Calculated properties

Compound & Space group & System & Theory & Remark & Result & experiment \\
\hline
monoclinic Sc$_4$SbPSe$_2$ & P2/m, monoclinic & - & r2SCAN & - & reflectance (450 nm) 32 %; reflectance (550 nm) 33 %; reflectance (633 nm) 32 %; reflectance (650 nm) 32 % & - \\
monazite-type SrSeO$_4$ & - & on the r2SCAN structure & G₀W₀@r²SCAN & - & theoretical least direct gap 7.43 eV & - \\
Ru3CuAl4 & Pmmm & - & r2SCAN & - & volume 13.2 Å³/atom & - \\
cubic ScCo$_4$Sn & F-43m, cubic & - & r2SCAN & - & unscreened plasma energy of free electrons 2.57 eV; lowest plasmon 15.48 eV; plasmonic quality −ε1/ε2 at 633 nm 0.20; sunlight absorbed by an opaque piece 40 %; daylight through a 10 nm film 15 %; mean interband ε2 from 800 to 2500 nm 32 & - \\
Hf2SnSiO8 & P2/m & - & optB88-vdW & - & theoretical band gap 2.21 eV & - \\
Hf12Co15Al32 & P4/mmm & - & r2SCAN & - & energy of formation -0.54 eV/atom & - \\
monoclinic CaLaFeCrO$_6$ & Pc, monoclinic & - & r²SCAN+U & - & energy above hull 30 meV/atom; density 5.59 g/cm³ & - \\
tetragonal VCoRhGe & I-4m2, tetragonal & - & r2SCAN & - & bulk modulus 215 GPa & - \\
orthorhombic Na$_2$Si$_2$S$_5$ & Pbcn, orthorhombic & - & HSE06 & - & net moment 0.00 μB/atom & - \\
monoclinic Mg$_2$Pd$_3$Au & P2$_1$/m, monoclinic & - & r²SCAN+rVV10 & - & volume 15.5 Å³/atom & - \\
cubic CaPd$_3$Ti$_4$O$_{12}$ & Im-3, cubic & (3 1 0)-oriented surface, outermost layer 2 Pd (out of Pd$_2$Ti$_2$), subsurface 3 O, from the bulk band edges & r2SCAN & - & surface electron affinity 4.68 eV & - \\
rock-salt SrTe & Fm-3m, cubic & (1 0 0)-oriented surface, outermost layer SrTe, subsurface SrTe, from the bulk band edges & r²SCAN+rVV10 & - & surface electron affinity 2.65 eV & SrTe (Fm-3m): surface electron affinity = 2.4 eV (temperature dependence of conductivity and thermionic emission) \\
LaMnCoSi2 & I-4m2 & (103) surface, ending in Co over Si & r2SCAN & - & work function 3.74 eV & - \\
tetragonal Al1 Bi2 Ti4 & I4/mcm & - & r2SCAN & - & bulk modulus 84 GPa & - \\
monoclinic BaCuFeF$_7$ & C2, monoclinic & - & r²SCAN+U & - & field gradient Vzz (Cu) 26.5 ×10²¹ V/m²; field gradient's asymmetry (Cu) 0.12; quadrupole coupling size (Cu) 141 MHz; highest NQR line (Cu) 70.7 MHz; field gradient Vzz (Fe) 0.62 ×10²¹ V/m²; field gradient's asymmetry (Fe) 0.76 & - \\
orthorhombic Ca$_2$PtZn$_5$ & Cmcm, orthorhombic & - & r2SCAN & - & elastic constant (C44) 7.8 GPa; elastic constant (C55) 32.1 GPa; elastic constant (C66) 22.3 GPa & - \\
orthorhombic V$_2$WCr & Immm, orthorhombic & - & r2SCAN & metallic, and in good metals electrons carry most of the heat & bulk over shear modulus 4.25; longitudinal sound speed 5.54 km/s; transverse sound speed 2.34 km/s; mean sound speed 2.65 km/s; Debye temperature 333 K; minimum lattice thermal conductivity 1.0 W/(m K) & - \\
hexagonal URuAl & P-62m, hexagonal & - & r2SCAN & - & interband ε2 (3 eV) 20; interband ε2 (5 eV) 9.6 & - \\
Ba4Cu3Zn & Pmm2 & - & r2SCAN & - & shear modulus 7.9 GPa; Young's modulus 19.5 GPa; Poisson ratio 0.23; density 4.69 g/cm³; hydrostatic bulk modulus 9.2 GPa; universal anisotropy index 3.5 & - \\
monoclinic Ca$_2$Zn$_2$Ga$_3$ & C2/m, monoclinic & - & r2SCAN & - & theoretical band gap 0.00 eV & - \\
rhombohedral Ba$_3$HoInS$_6$ & R-3c, rhombohedral & - & r²SCAN+rVV10 shifted to the HSE06 gap & - & refractive index at long wavelengths 2.33; electronic permittivity 5.41; refractive index at 589 nm 2.44; birefringence at long wavelengths 0.083; birefringence at 589 nm 0.109; Abbe number 16 & - \\
monoclinic SiP$_2$O$_7$ & P2$_1$/c, monoclinic & Bi-for-Si substitution, 1 in 4 & MVS & - & net spin moment of the cell 1 μB; largest spin moment on one atom 0.328 μB & - \\
rhombohedral Rb$_3$TeO$_3$F$_3$ & R3, rhombohedral & - & SevenNet-l3i5 (machine-learned potential) & - & energy of formation -1.99 eV/atom & - \\
trigonal Rh$_2$PtZn$_3$ & P-3m1, trigonal & - & r2SCAN & - & elastic constant (C11) 327 GPa; elastic constant (C12) 143 GPa; elastic constant (C13) 125 GPa; elastic constant (C33) 346 GPa; elastic constant (C44) 72.4 GPa; elastic constant (C14) 26.8 GPa & - \\
cubic CuGe$_2$ & Fm-3m, cubic & (3 3 1)-oriented surface & r2SCAN & - & work function 4.63 eV & - \\
monoclinic Be$_2$HgZnSe$_4$ & Cm, monoclinic & - & HSE06 & - & theoretical smallest direct gap 2.068 eV & - \\
orthorhombic TiIrZn$_2$ & Pmmn, orthorhombic & - & r2SCAN & - & field gradient Vzz (Ti) 4.17 ×10²¹ V/m²; field gradient's asymmetry (Ti) 0.10; quadrupole coupling size (Ti) 24.9 MHz; highest NQR line (Ti) 5.33 MHz; field gradient Vzz (Zn) -3.10 ×10²¹ V/m²; field gradient's asymmetry (Zn) 0.50 & - \\
rhombohedral Ni$_4$Pt$_3$ & R3, rhombohedral & - & r²SCAN + SOC & - & orbital moments (spins along a, Pt) 0.089 μB & - \\
tetragonal AcPaS$_4$ & P4/mmm, tetragonal & at 600 K & r²SCAN+rVV10 & - & lattice thermal conductivity (a) 2.7 W/(m K); lattice thermal conductivity (b) 2.7 W/(m K); lattice thermal conductivity (c) 1.8 W/(m K) & - \\
monoclinic Ba$_3$Pd$_2$Ge$_4$ & C2/m, monoclinic & - & r2SCAN & - & mean Bader charge (Ba) 1.28 e; mean Bader charge (Pd) -0.82 e; mean Bader charge (Ge) -0.55 e & - \\
CoPt(001) on a cubic CdSe(100) substrate & - & - & r²SCAN+rVV10 & - & shortest distance across 2.40 Å; interface dipole -1.73 eV & - \\
Ru3AsP & P-3m1 & 2 + 2 superlattice & r2SCAN & - & density of states within about 0.4 eV of the Fermi level 0.625 states/eV per atom & - \\